DFT results

compound & symmetry & system & expt. & method & remark & result \\
\hline
palladium dioxide & Pnnm & - & - & HSE & - & computed direct band gap 1.87 eV \\
Fm-3m Ag(110) on P42/nmc HfO2(100), fit 2 & - & - & - & r²SCAN+rVV10 & this method failed a lab check: work of separation & work of interfacial separation 0.903 J/m² \\
zirconium disilicide & P6₂22 & - & - & r²SCAN & - & principal EFG component Vzz at the Zr site 2.57 ×10²¹ V/m²; η of the EFG at Zr 0.13; absolute value of the nuclear quadrupole coupling constant of zirconium 10.9 MHz; highest Zr NQR frequency 3.27 MHz; principal EFG component Vzz at the Si site -2.95 ×10²¹ V/m²; η of the EFG at Si 0.48 \\
manganese & I-43m & - & - & r²SCAN & - & average on-site force constant of Mn 109 N/m \\
TaSc₂LiO₆ & P2₁/c & - & - & DD-r²SCANH & - & computed minimum direct energy gap 6.609 eV \\
trigonal CaCd₂As₂(0001)/hexagonal WSe₂(0001) interface & - & - & - & r²SCAN+rVV10 with HSE06 band edges & - & Ev(CaCd₂As₂) - Ev(WSe₂) 1.07 eV; Ec(CaCd₂As₂) - Ec(WSe₂) 0.56 eV \\
ScMnSe₃ & R-3 & - & - & r²SCAN + SOC & - & anisotropy constant K -0.38 MJ/m³; magnetic anisotropy energy (MAE) -0.27 meV per magnetic atom; spin contribution to the magnetization 0.41 T \\
PtNi₆Co₅ & Cmmm & - & - & r²SCAN & - & electronic density of states N(EF) with SO coupling 0.74 per eV per atom; atomisation energy per atom including spin-orbit effects 4.67 eV per atom \\
SnBa₄Sb & I4₁/amd & - & - & r²SCAN & - & principal EFG component Vzz at the Ba site -1.72 ×10²¹ V/m²; η of the EFG at Ba 0.71; absolute value of the nuclear quadrupole coupling constant of barium 9.83 MHz; highest Ba NQR frequency 5.31 MHz; principal EFG component Vzz at the Sn site 0.27 ×10²¹ V/m²; η of the EFG at Sn 0.00 \\
CuAgYMg & F-43m & - & - & GGA-PBEsol & - & frequency of the lowest Γ-point optical mode (negative values denote imaginary frequencies) 78.04 cm^-1; mean free path of electrons at 300 K 4.088 nm \\
PtCuSr₃O₆ & C2/c & at 600 kelvin & - & r²SCAN & - & third- to second-order force ratio F3/F2 in percent at classical thermal displacements 22; percent of heat-carrying phonon scattering due to four-phonon processes 9; percent of lattice heat conduction due to interband phonon tunneling 18 \\
cubic scandia & - & Si_Sc–Si_Sc & - & HSE & - & metastable trap level Et − Ev (+2/+1) 4.95 eV; metastable trap depth Ec − Et (+2/+1) 0.75 eV; metastable trap level Et − Ev (+1/0) 4.86 eV; metastable trap depth Ec − Et (+1/0) 0.84 eV; metastable trap level Et − Ev (0/-1) 5.34 eV; metastable trap depth Ec − Et (0/-1) 0.36 eV \\
InBi₃Se₆ & R3m & - & - & r²SCAN and r²SCAN+rVV10 & signs depend on the cell's orientation & purely electronic Pockels coefficient r33 -0.62 pm/V; purely electronic Pockels coefficient r22 0.11 pm/V; purely electronic Pockels coefficient r51 -0.26 pm/V; purely electronic Pockels coefficient r13 -0.17 pm/V \\
body-centered tetragonal zinc oxide & - & - & ZnO (P63mc): thermal conductivity = 54 W/(m K) (300 K, handbook value) & Boltzmann equation in r²SCAN & - & r2SCAN BTE coherent share of κ_lat at 300 K 0.76 %; max/min LTC anisotropy at 300 K (DFT-r2SCAN + BTE) 1.17; r2SCAN BTE phonon thermal conductivity κph in the direction of poorest heat conduction at 300 K 24.42 W/(m K); average phonon broadening relative to mode frequency at 300 K from the BTE with the r2SCAN functional 1.55 %; average κL at 300 K (BTE, r2SCAN) 25.83 W/(m K) \\
rocksalt niobium monocarbide & Fm-3m & - & - & r²SCAN, from the Fermi surface & - & directionally averaged Drude plasma energy 7.71 eV \\
ZnRhTiMg & F-43m & - & - & r²SCAN & - & Ti 3d partial density of states at the Fermi level per eV per Ti atom 1.79; Rh 4d partial density of states at the Fermi level per eV per Rh atom 0.38; Zn 3d partial density of states at the Fermi level per eV per Zn atom 0.027 \\
bismuth(III) oxide & Pbcn & - & Bi2O3 (monoclinic, P21/c): formation enthalpy = -574 kJ/mol, or -1.19 eV/atom (298 K) & r²SCAN+rVV10 & - & ΔEf -1.30 eV per atom \\
Ag₅SeF₂ & Cm & - & - & r²SCAN & - & C46 3.9 GPa \\
Sr2ZnMoO6 & P21/c & - & - & r²SCAN & - & hydrostatic pressure coefficient of the energy gap -14.2 meV/GPa; computed band gap volume deformation potential 2.11 eV; computed rate of change of the minimum vertical gap with the natural logarithm of volume 1.87 eV; incompressibility K 149 GPa \\
Ba6Ti4Nb4O19 & Amm2 & - & - & r²SCAN & - & density 6.20 g cm⁻³; energy above the convex hull of competing phases 38 meV per atom; atomization energy per atom 6.48 eV per atom; electronic density of states at the Fermi level N(EF) 0.13 per eV per atom \\
InAuZn₂S₄ & I-42m & - & - & r²SCAN & - & mean net atomic charge of Zn from Bader analysis 0.97 e; mean net atomic charge of Au from Bader analysis 0.15 e; mean net atomic charge of In from Bader analysis 1.35 e; mean net atomic charge of S from Bader analysis -0.86 e \\
Bi₃Ag₂Au₃ & P6₃/mcm & point defect Au_Ag×, relative to the pure elements, supercell of 32 atoms & - & r²SCAN & - & energy of formation 0.09 eV \\
NiMn₂Ti₃P₆O₂₄ & R3 & - & - & r²SCAN+U & - & avg. Bader vol. (Ni) 8.6 Å3; avg. Bader vol. (Mn) 11.6 Å3; avg. Bader vol. (Ti) 6.8 Å3; avg. Bader vol. (P) 2.8 Å3; avg. Bader vol. (O) 15.4 Å3 \\
molybdenum dinitride & P6₃/mmc & - & - & r²SCAN & - & energy above hull (E_hull) 32 meV per atom; atomization energy per atom 5.48 eV per atom; density 7.27 g cm⁻³ \\